| Compound | Symmetry | Case | Theory | Remark | Result | observed |
|---|---|---|---|---|---|---|
| ordered SnTe$_{0.2}$Se$_{0.8}$(101) surface | C2/m, No. 12 | terminated by Sn$_5$TeSe$_4$ over Sn$_5$TeSe$_4$ | r2SCAN+rVV10 | - | surface relaxation Δz of the outer Se atoms (relative to the slab center, outward positive) -0.22 Å; surface relaxation Δz of the outer Te atoms (relative to the slab center, outward positive) -0.05 Å | - |
| NaGe2N3 | Cmc21 | - | GW (G₀W₀@r2SCAN) | - | calculated bandgap 4.39 eV | - |
| AcCoOsO$_6$ | P312, No. 149 | - | r2SCAN+U | - | shortest Co–O bond length 1.90 Å; shortest Os–O bond length 1.92 Å; shortest Ac–O bond length 2.52 Å | - |
| Cs$_3$Pm$_2$AcTe$_6$ | C2/m, No. 12 | - | r2SCAN+rVV10 shifted to the HSE06 gap | - | refractive index at 589 nm normal to the ab plane 2.56; refractive index n$_b$ at 589 nm 2.75; refractive index n along [100] at λ = 589 nm 2.76 | - |
| GaAl3N4 | P-4m2 | - | evGW0@PBEsol | - | calculated bandgap 4.75 eV | Al0.75Ga0.25N (alloy, wurtzite, P63mc): band gap 5.25 eV (film, 300 K, deep-UV photoluminescence) |
| gallium(III) telluride | Imm2, No. 44 | - | DFT-r2SCAN | - | density ρ 5.37 g cm⁻³; E$_{compound}$ − E$_{competing}$ phases 10 meV atom⁻¹; cohesive energy of the solid 2.89 eV atom⁻¹ | Ga2Te3 (F-43m): cohesive energy 3.04 eV per atom (heats of formation); Ga2Te3 (cubic, F-43m): density 5.57 g/cm³ (298 K) |
| Ca2LaPt9 | R-3m | - | DFT-r2SCAN | - | electron occupation of the 5d subshell per lanthanum atom 2.0; DOS-weighted average of E − E$_F$ over occupied La 5d states -3.43 eV; electron occupation of the 4f subshell per lanthanum atom 0.2; DOS-weighted average of E − E$_F$ over occupied La 4f states -2.35 eV; electron occupation of the 5d subshell per platinum atom 9.0; DOS-weighted average of E − E$_F$ over occupied Pt 5d states -3.34 eV | - |
| Ti$_2$GaGe$_3$ | Amm2, No. 38 | - | DFT-HSE06 | - | calculated bandgap 0.00 eV | - |
| Si$_2$SeO$_3$ | C2, No. 5 | - | DFT-PBEsol | - | static ε$_r$ 5.3 | - |
| LaAuGe$_2$ | Cmcm, No. 63 | - | DFT-r2SCAN | - | ε$_2$^inter(0.5 eV) 74; ε$_2$^inter(0.75 eV) 49; ε$_2$^inter(1 eV) 36; ε$_2$^inter(1.25 eV) 25; ε$_2$^inter(1.5 eV) 22; ε$_2$^inter(2 eV) 19 | - |
| D022 VPd$_3$ | - | temp. 600 K | DFT-r2SCAN | metallic, and in good metals electrons carry most of the heat; the lattice part leaves out scattering by electrons, so may be too high | lattice heat conductivity 3.2 W/mK; lattice thermal conductivity κ$_{pure}$ of isotopically pure material 3.2 W/mK; phonon thermal conductivity κ$_{ph}$ in grains of size 100 nm 2.8 W/mK; thermal diffusivity due to phonons 1.1 mm²/s; isochoric heat capacity per unit volume 2.82 MJ/(m³ K); heat-capacity-weighted anharmonic phonon linewidth as a percentage of frequency 2.8 | - |
| 2D heterostructure CdBr$_2$/SbI$_3$ | - | - | r2SCAN+rVV10 with HSE06 band edges | this method failed a lab check: barrier for holes | valence-band edge of SbI$_3$ above that of CdBr$_2$ 1.46 eV | - |
| orthorhombic Sb2Se3 | Pnma | F on Se's site, site 4c at 0.37 0.25 0.55 | r2SCAN+rVV10 with HSE06 band edges | further charges may be stable | (−1/+1) defect level above the top of the valence band 1.01 eV; (−1/+1) defect level below the bottom of the conduction band 0.40 eV | - |
| fcc Pt(111) with a η′-Cu$_6$Sn$_5$(100) overlayer | - | - | r2SCAN+rVV10 | - | work per unit area to separate the interface into two free surfaces 3.24 J/m²; shortest distance across the interface 2.50 Å; interfacial contact potential -1.22 eV | - |
| Sr$_2$MgIn$_2$(100) surface | P4/mbm, No. 127 | 11.9 Å thick film | DFT-PBEsol | - | calculated bandgap 0.00 eV | - |
| Ta3RhBe8 | P3m1 | - | DFT-r2SCAN | - | free-carrier plasma energy without interband screening 2.35 eV; unscreened plasma energy (minimum over polarisation directions) 2.23 eV; lowest bulk plasmon energy 20.68 eV; −Re(ε)/Im(ε) at a wavelength of 633 nm 0.02; solar absorptivity of the opaque material 42 %; daylight transmission at 10 nm thickness 19 % | - |
| Pbca ZnSb(010) on Fd-3m ZnGa2O4(110) | - | - | r2SCAN+rVV10 with HSE06 band edges | - | valence-band edge of ZnSb above that of ZnGa$_2$O$_4$ 4.02 eV | - |
| La$_4$GaTe$_2$Se | P2/m, No. 10 | - | r2SCAN+rVV10 | - | K$_0$ 59 GPa | - |
| BaIn2Te2S2 | Cccm | - | derived from HSE06, and from the study of self-trapping (r2SCAN+rVV10, with the carrier's self-interaction removed), with any spin-orbit correction | - | calculated separation of the self-trapped hole level from the CBM (any SOC correction included in the gap) 2.05 eV | - |
| BaNiGe(010) surface | Pnma, No. 62 | 4.2 Å thick film | DFT-PBEsol | - | surface electron affinity χ 2.40 eV | - |
| antifluorite sodium selenide | - | vanadium-on-sodium substitution | r2SCAN+rVV10 with HSE06 band edges | - | (+1/+2) defect level above the top of the valence band 1.12 eV; (+1/+2) defect level below the bottom of the conduction band 1.92 eV; (0/+1) defect level above the top of the valence band 2.80 eV; (0/+1) defect level below the bottom of the conduction band 0.24 eV | - |
| VFe4AlSi2 | R-3m | (10-11) surface, ending in half a plane of Al over Fe | DFT-r2SCAN | - | surface relaxation Δz of the outer Al atoms (relative to the slab center, outward positive) -0.08 Å | - |
| ordered Ge$_{0.5}$Si$_{3.5}$As$_3$ | C2/m, No. 12 | - | r2SCAN0 | - | calculated bandgap 2.01 eV | - |
| La$_2$Pd$_4$AsP$_3$ | P$\bar{4}$m2, No. 115 | - | DFT-r2SCAN | - | DOS at the Fermi level 0.29 per eV per atom | - |